Simulation summary

According to GGA-PBEsol, hexagonal RuVN$_{2}$ (P$\bar{6}$m2, #187) (on the lattice of TaVN2) has a ρλ figure of merit for basal-plane transport of 8.133 10⁻¹⁶ Ω m² and a ρ × λ parallel to the c axis of 6.753 10⁻¹⁶ Ω m².
According to r²SCAN, from the optical spectrum, hexagonal NaBaTl$_{7}$ (P$\bar{6}$m2, #187) (wavelength: 633, thickness: 10) has a conduction-electron plasma energy of 3.09 eV.
According to PBE+D3(BJ), a 2D sheet of rhombohedral indium(II) selenide (3 layers) has a cleavage energy of 0.31 J/m2.
According to PET-OMAD-S (machine-learned potential), B1 potassium bromide has an isotropic shear modulus μ (Hill approximation) of 7.84 GPa, an E$_{VRH}$ of 20.02 GPa, a C$_{11}$ of 34.96 GPa, a C$_{12}$ of 4.85 GPa, a C$_{44}$ of 4.91 GPa and a ν (Hill average) of 0.276. In the lab, KBr (Fm-3m) shows a shear modulus of 7.9 GPa, a Young's modulus of 27 GPa, a C11 of 34.6 GPa (adiabatic), a C12 of 5.8 GPa (adiabatic), a C44 of 5.1 GPa (rock-salt, single crystal, 293 K) and a Poisson's ratio of 0.283 (298.15 K).
At the r²SCAN, for one domain at 0 K level, trigonal Cs$_{3}$Ta$_{3}$O$_{6}$(BO$_{3}$)$_{2}$ (P31m, #157) shows an absolute c-axis piezoelectric strain coefficient d$_{33}$ of 72.5 pC/N.
At the r2SCAN meta-GGA level, orthorhombic osmium diantimonide (Pnnm, #58) (temperature: 300) shows a four-phonon (4ph) share of scattering among the phonons responsible for heat transport at 300 K from the Peierls–Boltzmann equation in r2SCAN of 6 % and a thermal-conductivity-weighted median phonon mean free path at 300 K from r2SCAN BTE calculations of 62.7 nm.
According to r2SCAN meta-GGA, triclinic KNaB$_{2}$O$_{4}$ (P1, #1) has a calculated E$_{g}$ (direct) of 4.79 eV.
According to r²SCAN+rVV10, monoclinic WS$_{4}$ (Cm, #8) (no spin) has a mass density of 5.00 g/cm^3 and a crystal binding energy relative to isolated atoms of 4.64 eV/atom.
According to GGA-PBEsol, tetragonal TiMo$_{2}$Pt (P4$_{2}$/mmc, #131) has a lowest ω$_{opt}$(Γ) (< 0 if imaginary) of 58.91 1/cm.
At the r²SCAN+rVV10 level, orthorhombic Ca$_{2}$HgN (Cmcm, #63) shows a plasma energy (minimum over polarisation directions) of 1.05 eV, a solar absorptivity of a planar surface of 57 %, a −Re(ε)/Im(ε) at a wavelength of 1550 nm of 2.14, a power reflection coefficient at 1550 nm of 58 %, a daylight transmittance at a film thickness of 10 nm of 48 % and a polarised reflectance contrast ΔR at 1550 nm of 71 points.
According to r2SCAN meta-GGA, hexagonal titanium (P6/mmm, #191) has a B$_{0}$ of 119 GPa. In experiments on it, the bulk modulus is 111 GPa (polycrystal, resonant ultrasound).
At the r2SCAN meta-GGA level, Cs substituting for Ba in Ba (Im-3m) (1 in 32) shows a density of states N(E) averaged over approximately E$_{F}$ ± 0.4 eV of 1.339 states/eV per atom.
According to r2SCAN meta-GGA, a (01$\bar{1}$2) slab of trigonal Sr$_{2}$SF$_{2}$ (P$\bar{3}$m1, #164) has a surface energy of 0.54 J/m2.
According to r2SCAN meta-GGA, Ca3LaSbTe3 (P4/nmm) has a cell volume per atom of 33.4 Å³ per atom.
At the r2SCAN meta-GGA level, cubic niobium metal (Im$\bar{3}$m, #229) shows a cell volume per atom of 18.0 Å³ per atom. When it is measured, the volume is 18.07 Å³/atom (diffraction).
At the r²SCAN+rVV10 level, LaScOSe2 (P21/m) shows a magnetic moment per atom of 0.00 μB/atom.